Q: What does HSE06@PBE give for trigonal ZnSiN2 (zinc silicon nitride) (P3m1) (+1% uniaxial strain along [0001], other dimensions held)?
A: The calculated band gap is 2.17 eV.

Q: What does PBEsol give for AuCuAl2 (P3m1)?
A: The calculated band gap is 0.00 eV.

Task: estimate the PBEsol result for tetragonal ScCr4Fe8 (I4/mmm).
Answer: calculated band gap 0.00 eV

Q: What does PBEsol+SOC give for monoclinic NbWS4 (Cm)?
A: The calculated band gap is 0.00 eV.

Q: What does HSE06 give for orthorhombic BeGeN2 (Pmc2_1)?
A: The calculated band gap is 4.81 eV.
When BeGeN2 (Pmc21) is measured, the band gap is 4.9 eV (powder, diffuse reflectance).

Task: estimate the HSE06 result for CsSn2Cl5 (I4/mcm).
Answer: calculated band gap 3.83 eV

Q: What does GLLB-SC give for rhombohedral BeZnS2 (R3m) (+1% uniaxial strain along [0001])?
A: The calculated band gap is 4.59 eV.

Task: estimate the PBEsol result for CsCl-type ScMg.
Answer: calculated band gap 0.00 eV

Task: estimate the r2SCAN result for trigonal TlPbBiF6 (P3).
Answer: calculated band gap 4.20 eV

Q: What does HSE06 give for tetragonal ordered K0.5Li0.5F (P4/mmm)?
A: The calculated band gap is 7.45 eV.

Task: estimate the HSE06 result for monoclinic ZnAl2S4 (zinc thioaluminate) (Pc).
Answer: calculated band gap 4.48 eV
Experimentally, ZnAl2S4 (spinel, Fd-3m) has a band gap of 3.42 eV.

Task: estimate the r2SCAN result for YAl2Cu3O6 (C2/m).
Answer: calculated band gap 2.35 eV

Q: What does MS2 give for YPbS2 (P4/mmm)?
A: The calculated band gap is 0.00 eV.

Task: estimate the optB86b-vdW result for rhombohedral ordered Al0.5Ga0.5N (R-3m).
Answer: calculated band gap 2.37 eV

Task: estimate the WC result for cubic rubidium selenide (-2.25% biaxial strain in the (001) plane).
Answer: calculated band gap 1.88 eV

Q: What does HSE06@PBE give for GaAlSb2 (P-4m2)?
A: The calculated band gap is 0.99 eV.

Task: estimate the GW (G0W0 from LDA) result for rock-salt calcium sulfide (-0.8% biaxial strain in the (111) plane).
Answer: calculated band gap 4.05 eV
When unstrained CaS (NaCl type, Fm-3m) is measured, the band gap is 4.43 eV (single crystal, 2 K, indirect, X conduction band to Γ valence band).

Task: estimate the PBEsol result for Hg4TeSeS2 (Fmm2).
Answer: calculated band gap 0.00 eV

Task: estimate the PBE result for orthorhombic GeZr2O6 (C222).
Answer: calculated band gap 4.50 eV

Q: What does r2SCAN give for YNi4Si (Cmmm)?
A: The calculated band gap is 0.00 eV.

Q: What does r2SCAN give for tetragonal PbTiS3 (P4mm)?
A: The calculated band gap is 0.37 eV.

Q: What does HSE06@PBE give for cubic cadmium fluoride (-1% uniaxial strain along [001])?
A: The calculated band gap is 5.15 eV.
Experiment gives unstrained CdF2 (cubic fluorite, Fm-3m) a band gap of 8.0 eV.

Task: estimate the r2SCAN result for LiTi2O3 (Immm).
Answer: calculated band gap 0.00 eV

Task: estimate the PBEsol result for trigonal ordered Mg0.5Zn0.5Se (P3m1).
Answer: calculated band gap 1.58 eV